{"compound": "Sc2InAlN4", "space_group": "Cmmm", "method": "r2SCAN meta-GGA", "remark": "without LO-TO splitting", "highest-frequency Γ mode without LO–TO splitting [cm-1]": 676}
{"compound": "Al3 In1 O8 Zn2", "space_group": "Cm", "method": "MACE-MPA-0 (machine-learned potential)", "remark": "without LO-TO splitting", "highest-frequency Γ mode without LO–TO splitting [cm-1]": 669}
{"compound": "marcasite-type NaO2", "method": "r2SCAN meta-GGA", "remark": "without LO-TO splitting", "highest-frequency Γ mode without LO–TO splitting [cm-1]": 1232, "observed": "highest zone-centre phonon 1161 cm⁻¹ (Raman)"}
{"compound": "Ce2 N2 S1", "space_group": "P-3m1", "system": "lattice fixed to that of Ce2N2Se", "method": "r2SCAN meta-GGA", "remark": "without LO-TO splitting", "highest-frequency Γ mode without LO–TO splitting [cm-1]": 459}
{"compound": "La2 O8 Ti2 Zn1", "space_group": "P-4m2", "method": "r2SCAN meta-GGA", "remark": "without LO-TO splitting", "highest-frequency Γ mode without LO–TO splitting [cm-1]": 846}
{"compound": "Mo4 Nb1 Si1", "space_group": "Amm2", "system": "under uniaxial strain of +1% in the [001] direction", "method": "r2SCAN meta-GGA", "remark": "without LO-TO splitting", "highest-frequency Γ mode without LO–TO splitting [cm-1]": 313}
{"compound": "Al2 As1 P1", "space_group": "R3m", "method": "DFT (PBEsol)", "remark": "without LO-TO splitting", "highest-frequency Γ mode without LO–TO splitting [cm-1]": 417}
{"compound": "Cd1 O5 Si1 Sn1", "space_group": "C2/c", "system": "-2.4% uniaxial deformation along [001], cell otherwise fixed", "method": "r2SCAN meta-GGA", "remark": "without LO-TO splitting", "highest-frequency Γ mode without LO–TO splitting [cm-1]": 970}
{"compound": "Cu1 O8 W2 Y1", "space_group": "P2/c", "method": "r2SCAN meta-GGA", "remark": "without LO-TO splitting", "highest-frequency Γ mode without LO–TO splitting [cm-1]": 884}
{"compound": "S5 Se1 Sn3", "space_group": "P3m1", "method": "PET-MAD-S 1.6+D3(BJ) (machine-learned potential)", "remark": "without LO-TO splitting", "highest-frequency Γ mode without LO–TO splitting [cm-1]": 366}
{"compound": "Cu4 Ti3", "space_group": "I4/mmm", "system": "+1% uniaxial deformation along [001], cell otherwise fixed", "method": "MACE-MPA-0 (machine-learned potential)", "remark": "without LO-TO splitting", "highest-frequency Γ mode without LO–TO splitting [cm-1]": 279}
{"compound": "PtCo2GeSi2", "space_group": "Amm2", "method": "PET-OMat-S (machine-learned potential)", "remark": "without LO-TO splitting", "highest-frequency Γ mode without LO–TO splitting [cm-1]": 390}
{"compound": "Sc4As3S", "space_group": "Cmmm", "system": "-1% biaxial strain in the (001) plane", "method": "r2SCAN meta-GGA", "remark": "without LO-TO splitting", "highest-frequency Γ mode without LO–TO splitting [cm-1]": 294}
{"compound": "RuAgGaAl", "space_group": "F-43m", "method": "DFT (PBEsol)", "remark": "without LO-TO splitting", "highest-frequency Γ mode without LO–TO splitting [cm-1]": 264}
{"compound": "Al1 La1 Li2 O4", "space_group": "I-42m", "method": "r2SCAN+D3(BJ)", "remark": "without LO-TO splitting", "highest-frequency Γ mode without LO–TO splitting [cm-1]": 706}
{"compound": "LaYMn4Si4", "space_group": "Cmmm", "method": "DFT (PBEsol)", "remark": "without LO-TO splitting", "highest-frequency Γ mode without LO–TO splitting [cm-1]": 398}
{"compound": "Cr1 Ir6 Mo2 Zn3", "space_group": "Cmmm", "method": "DFT (PBEsol)", "remark": "without LO-TO splitting", "highest-frequency Γ mode without LO–TO splitting [cm-1]": 255}
{"compound": "Mn2Al3Ga3", "space_group": "P2/m", "method": "PET-OMat-S (machine-learned potential)", "remark": "without LO-TO splitting", "highest-frequency Γ mode without LO–TO splitting [cm-1]": 386}
{"compound": "Na2LaScSeS3", "space_group": "Pm", "method": "r2SCAN meta-GGA", "remark": "without LO-TO splitting", "highest-frequency Γ mode without LO–TO splitting [cm-1]": 280}
{"compound": "Ga1 In1 La2 O6", "space_group": "P2_1/c", "method": "r2SCAN meta-GGA", "remark": "without LO-TO splitting", "highest-frequency Γ mode without LO–TO splitting [cm-1]": 651}
{"compound": "Pb6CdS7", "space_group": "I4/mmm", "method": "PET-OMAD-S (machine-learned potential)", "remark": "without LO-TO splitting", "highest-frequency Γ mode without LO–TO splitting [cm-1]": 276}
{"compound": "Hf1 N4 Ta1 Ti2", "space_group": "Pmm2", "method": "PET-MAD-S 1.6 (machine-learned potential)", "remark": "without LO-TO splitting", "highest-frequency Γ mode without LO–TO splitting [cm-1]": 696}
{"compound": "Na2 O8 P2 V1", "space_group": "P4bm", "method": "r2SCAN+U", "remark": "has imaginary modes; without LO-TO splitting", "highest-frequency Γ mode without LO–TO splitting [cm-1]": 1224}
{"compound": "rock-salt TiN", "space_group": "Fm-3m", "system": "-1% biaxial strain in the (111) plane", "method": "PET-MAD-S 1.6 (machine-learned potential)", "remark": "without LO-TO splitting", "highest-frequency Γ mode without LO–TO splitting [cm-1]": 547}